compound & symmetry & case & theory & remark & result & experiment \\
\hline
MgCrPaO₆ & C2 & - & r2SCAN & - & average volume per atom 12 Å³ per atom & - \\
WPt₆Cu₅ & Cmmm & - & r2SCAN & - & electric field gradient V_zz at W -8.62 ×10²¹ V/m² & - \\
NaBa₂IrO₆ & Fm-3m & - & r2SCAN & - & largest atomic magnetic moment 0.73 μB; saturation magnetisation μ_0M_s 0.00 T; abs((N_↑ − N_↓)/(N_↑ + N_↓)) at E_F 0.00 %; energetic preference for ferromagnetism over the lowest-lying alternative ordering -15 meV per magnetic atom & - \\
Fe₃Ni₅ & R-3m & -1.6% equibiaxial strain in (0001) & r2SCAN & - & average volume per atom 11 Å³ per atom & - \\
BaCu₄As₂ & R-3m & (10-11) slab, Cu-terminated, with As beneath & r2SCAN & - & tensile surface stress τ averaged over in-plane directions 0.5 N/m & - \\
SrGa₂Te₄ & P4/nbm & - & r2SCAN+rVV10 & - & modulus of rigidity (G) 18 GPa; elastic modulus (E) 44 GPa & - \\
GeSiSe glass (atomic ratio Ge:Si:Se = 44:22:34) & - & - & r2SCAN+rVV10 & a learned potential made the glass & high-frequency dielectric constant 13.8; static dielectric constant 19.7 & - \\
crystalline MoZrN2 on amorphous ZrO2 with 2 O/nm² between them & - & - & r2SCAN with HSE06 band edges & a learned potential made the glass; doubtful & hole Schottky barrier 3.741 eV & - \\
SnGe2STe2 & P3m1 & - & HSE06 & - & calculated minimum direct band gap 0.926 eV & - \\
Tl₂ZnSnTe₄ & I-42m & - & r2SCAN+rVV10 & - & electric field gradient V_zz at Sn -0.31 ×10²¹ V/m²; Sn quadrupolar asymmetry parameter η_Q 0.00; electric field gradient V_zz at Te 40.3 ×10²¹ V/m²; Te quadrupolar asymmetry parameter η_Q 0.40 & - \\
Hf₃ZrO₈ & P1 & - & r2SCAN & - & upper bound on the polarization switching barrier 60.7 meV atom⁻¹; potential-well depth of the polar phase (upper limit) 26.9 meV atom⁻¹; upper limit of the intrinsic coercive field 69.3 MV/cm; energy of the nonpolar reference structure relative to the polar phase 55.6 meV atom⁻¹ & - \\
rock-salt vanadium nitride & - & - & PBEsol+DMFT & - & max. long-lived d moment (PM state) 0.338 μB; maximum equal-time d-shell moment 1.760 μB; m*/m_band 1.497 & - \\
CeCoIrGe₂ & I-4m2 & - & PET-OMat-S (machine-learned potential) & - & average volume per atom 17 Å³ per atom & - \\
Sr₃MnHf₂O₉ & P-3m1 & - & r2SCAN+U & has imaginary modes & minimum phonon frequency (negative if imaginary) -124 1/cm; frequency of the highest phonon mode 870 1/cm; highest zone-centre LO frequency 870 1/cm & - \\
Ti₃VO₈ & Immm & under biaxial strain of +1.5% in the (100) plane, other dimensions fixed & HSE06 & - & net spin moment 0.1 μB/atom & - \\
LuTaN₂O & Pmc2₁ & using the LaTaN₂O cell parameters & HSE06 & - & lowest optical phonon frequency at Γ (imaginary shown as negative) 64.05 1/cm & - \\
Cr₃SeBr₇ & P3m1 & - & r2SCAN+U+rVV10 shifted to the HSE06 gap & - & calculated blueshift of the absorption onset from the bandgap 0.23 eV; direct optical absorption onset E_onset at 10 μm⁻¹ 2.74 eV; direct absorption coefficient at 589 nm 0.00 per μm; photovoltaic efficiency limit of a 0.5 μm film from direct optical transitions 8.8 % & - \\
PbZnSe₂ & - & freestanding sheet & HSE06 & - & calculated minimum direct band gap 1.073 eV & - \\
CaMnO₂ & Pmmn & - & r2SCAN+U & - & bulk modulus 135 GPa & - \\
CsBeGaI₄ & P2₁/m & - & r2SCAN+rVV10 & - & average Bader charge of Cs 0.83 e; average Bader charge of Be 1.62 e; average Bader charge of Ga 0.60 e; average Bader charge of I -0.76 e & - \\
Cs₂AlP₃O₁₀ & P2₁/c & - & r2SCAN & - & root-mean-square displacement of Cs along one axis at 0 K 0.049 Å; root-mean-square displacement of Al along one axis at 0 K 0.046 Å; root-mean-square displacement of P along one axis at 0 K 0.043 Å; root-mean-square displacement of O along one axis at 0 K 0.062 Å & - \\
Ti₈Rh₃Pd & P4/mmm & - & r2SCAN & - & density of states at the Fermi level 0.48 per eV per atom & - \\
Ba₂NpAmO₆ & C2/m & - & r2SCAN+U & - & saturation magnetisation μ_0M_s 0.55 T & - \\
Ru2Rh4In5Ga & I4mm & +2% uniaxial strain along [110] & r2SCAN & - & average strain perpendicular to the loading direction -0.697 % & - \\
spinel Y₂MgSe₄ & - & neutral Mg vacancy, in the magnesium-rich limit & r2SCAN+rVV10 & - & E_f (unrelaxed) 5.56 eV; net moment change 0.0 μB & - \\
Eu2Sn2O7 & Fd-3m & - & r2SCAN & - & E_above_hull 0.0 meV atom⁻¹; E_coh per atom 5.35 eV/atom; D_calc 7.48 g/cm^3; formation enthalpy with spin-orbit coupling -2.560 eV/atom & formation enthalpy = -2889 kJ/mol (drop solution calorimetry with the oxides' enthalpies) \\
Mg₅AgSn₄ & P4/mmm & - & r2SCAN & - & average Bader charge of Mg 1.48 e; average Bader charge of Ag -1.81 e; average Bader charge of Sn -1.40 e & - \\
CaAg₅Zn₇ & Imm2 & - & r2SCAN & - & formation energy from the elements -0.1 eV/atom & - \\
TiCoCuSn & F-43m & - & r2SCAN & - & calculated energy gap 0.1 eV & - \\
Sr2Zn3As2O2 & I4/mmm & - & TASK & - & calculated E_g,dir^TASK − E_g,fund^TASK 0.05 eV & - \\
PaRu3H & Pm-3m & - & r2SCAN & - & electric field gradient V_zz at Pa 0.00 ×10²¹ V/m²; electric field gradient V_zz at Ru -5.52 ×10²¹ V/m²; Ru quadrupolar asymmetry parameter η_Q 0.00; magnitude of the Ru quadrupole coupling constant 61.4 MHz; highest Ru NQR frequency 18.4 MHz; electric field gradient V_zz at H 0.00 ×10²¹ V/m² & - \\
BaSrGe & F-43m & using the BaSrSi cell parameters & HSE06 & - & calculated energy gap 0.6 eV & - \\